DFT results

According to DFT (r2SCAN), BaReN2 (P4/mmm) has a total magnetic moment per atom of 0.00 μB per atom.

According to DFT (PBE), CeRh2Ag (P4/mmm) has an E_form of -0.51 eV/atom.

At the DFT (r2SCAN) level, ThRu2SiC (Cmcm) shows a total magnetic moment per atom of 0.00 μB per atom.

At the PET-OMat-S (machine-learned potential) level, CoAgAl (P3m1) shows a C44 of 37.19 GPa, a Poisson's ratio (Voigt–Reuss–Hill average) of 0.337, a polycrystalline longitudinal sound velocity of 4.707 km/s, a S-wave velocity of the polycrystalline material of 2.333 km/s and a Debye temperature (elastic) of 319.9 K.

At the DFT (r2SCAN) level, U3BC3 (P4/nmm) shows a theoretical density of 12.97 g/cc, a cohesive energy per atom of 6.84 eV/atom and a density of states at the Fermi energy of 0.82 per eV per atom.

At the WC level, ZrWN (P3m1) shows an E_form of -0.90 eV/atom.

According to r2SCAN+rVV10, calcium bromide iodide (Imma) has a theoretical density of 3.60 g/cc and a cohesive energy per atom of 3.74 eV/atom.

According to DFT (PBEsol), Hf2Sn2S7Se (Cm) has a theoretical minimum direct band gap of 0.200 eV.

At the r2SCAN+rVV10 level, LiCuO2 (Cmcm) shows a theoretical direct gap Eg^dir of 0.87 eV.

At the DFT (PBEsol) level, Lu5YNiCu3 (P4mm) shows a lowest Γ-point optical vibrational wavenumber of 36 cm^-1, a maximum phonon frequency ω_max at the Gamma point (no NAC) of 140 cm^-1 and a ν(Y) for oscillation in unison with its own images of 93 cm^-1.

According to DFT (r2SCAN), Zr3TiCdAl2 (Pmmm) has a total magnetic moment per atom of 0.00 μB per atom.

At the DFT (PBEsol) level, Li2MnS2 (I2_12_12_1) shows a total magnetic moment per atom of 0.00 μB per atom.

According to DFT (r2SCAN), K2AgPS4 (I-4) has a theoretical density of 2.78 g/cc.

At the AM05 level, zinc-blende beryllium selenide (F-43m) shows a mh* (harmonic average over directions) of 0.355 m0.

According to spin-polarised G₀W₀@r2SCAN, NiCoO2 (R-3m) (start: r²SCAN) has a r²SCAN-based G₀W₀ offset of the lowest unoccupied d level above the conduction band edge of 0.00 eV.

At the DFT (r2SCAN) level, AgRe2O6 (P4/mmm) shows a theoretical density of 8.67 g/cc, a cohesive energy per atom of 5.34 eV/atom and a density of states at the Fermi energy of 0.218 per eV per atom.

At the DFT (PBEsol) level, Pt2ZnGe3 (Pn-3m) shows a theoretical density of 10.67 g/cc and a density of states at the Fermi energy of 0.29 per eV per atom.

According to phonons alone in PBEsol, at 300 K, Pd4Be3 (P4/mmm) has an electron λ_mfp(300 K) of 26.5 nm.

At the r2SCAN+U level, Ni3MnO4 (Cmmm) shows a largest atomic magnetic moment of 4.18 μB, a saturation magnetization of 0.00 T and an energy change from FM to the most stable non-FM ordering of -96 meV per magnetic atom.

According to DFT (r2SCAN), CaMgPd (Pnma) has a theoretical density of 4.23 g/cc, an E_compound − E_competing phases of -22 meV/atom, a cohesive energy per atom of 3.23 eV/atom and a density of states at the Fermi energy of 0.40 per eV per atom.

According to PET-OMAD-S (machine-learned potential), 4H-silver has a Hill-averaged shear modulus GH of 44.45 GPa, an E_VRH of 117.9 GPa, a C11 of 176.9 GPa, a C12 of 83.23 GPa, a C13 of 77.40 GPa and a C33 of 187.5 GPa. In experiments on Ag (fcc, Fm-3m), the shear modulus is 29 GPa and the Young's modulus is 80 GPa (293 K).

According to r2SCAN+U, Cs3Mo2Br9 (R3m) has a theoretical density of 4.37 g/cc and an E_compound − E_competing phases of 8 meV/atom.

According to DFT (r2SCAN), BePdS2 (P4_2/mmc) (temperature: 300) has a four-phonon (4ph) share of scattering among the phonons responsible for heat transport at 300 K from the Peierls–Boltzmann equation in r2SCAN of 6 % and a κ-weighted median phonon MFP (r2SCAN, BTE, 300 K) of 145.8 nm.

At the DFT (LDA) level, wurtzite aluminum antimonide shows a theoretical VBM–CBM gap of 0.97 eV. As measured, AlSb (phase not stated) has a band gap of 1.6 eV (indirect, conduction minimum near X).

According to DFT (r2SCAN), SrTh2O4(O2) (P6_3/mmc) has an E_compound − E_competing phases of 101 meV/atom.

According to r2SCAN+rVV10, HfTaTe4 (C2/m) has a total magnetic moment per atom of 0.00 μB per atom.

According to PBEsol with the coupling to phonons, CoAlSi (F-43m) has an electronic specific heat coefficient γ of 7.32 mJ/(mol K²).

At the r2SCAN+U level, Rb13Fe4O17 (P1) shows a theoretical density of 3.83 g/cc and an E_compound − E_competing phases of 31 meV/atom.

At the r2SCAN+U level, Co2(AsO4)F (I4_1/amd) shows an E_form of -1.63 eV/atom.

At the DFT (r2SCAN) level, Li2PbO2 (C2/c) shows a theoretical density of 7.04 g/cc, an E_compound − E_competing phases of 55 meV/atom and a cohesive energy per atom of 3.96 eV/atom.

At the DFT (r2SCAN) level, boron oxide (I-42d) shows a mean atomic volume of 52.9 A^3/atom. In experiments on B2O3 (P3121), the volume is 9.05 Å³/atom (diffraction).

According to DFT (PBEsol), Ba2ZrTiO6 (Fm-3m) (+1% biaxial strain in the (001) plane) has an average ε∞ of 5.697, a long-wavelength index of refraction (isotropic average) of 2.387 and an optical birefringence (extraordinary minus ordinary) of 0.010.